Computed values

Task: estimate the r2SCAN result for Na4SiS4 in P-421c.
Answer: volume 22 A^3/atom

Q: What does r2SCAN+U give for BaNdCuO2(BO3) in P4bm?
A: The volume is 13 A^3/atom.

Q: What does PBEsol give for Zn4YBa3 in P4/mmm?
A: The volume is 29 A^3/atom.

Task: estimate the rev-vdW-DF2 result for FeMoGe in F-43m.
Answer: volume 15 A^3/atom

Experiment gives GaTb4SbS9 (Aea2) a volume of 21.94 Å³/atom (293 K, diffraction).
Task: estimate the r2SCAN result for GaTb4SbS9 in Aea2.
Answer: volume 22 A^3/atom

Q: What does PBEsol give for AlNiCo2 in Fm-3m (uniaxially strained by -0.8% along [111])?
A: The volume is 11 A^3/atom.

Q: What does SevenNet-0 (machine-learned potential) give for InScN2 in P-6m2?
A: The volume is 14 A^3/atom.

Q: What does r2SCAN+U give for CuNiCrO4 in Imma?
A: The volume is 10 A^3/atom.

Task: estimate the r2SCAN+rVV10 result for SnCsS3 in P-1.
Answer: volume 30 A^3/atom

Q: What does HSE06 give for Na2SiS3 in Cmc21?
A: The volume is 24 A^3/atom.

Experimentally, Hg3Bi2S2Cl8 (C2/m) has a volume of 26.40 Å³/atom (293 K, diffraction).
Task: estimate the LDA result for Hg3Bi2S2Cl8 in C2/m.
Answer: volume 25 A^3/atom

Task: estimate the r2SCAN result for V2Sr3H2O5 in Immm.
Answer: volume 12 A^3/atom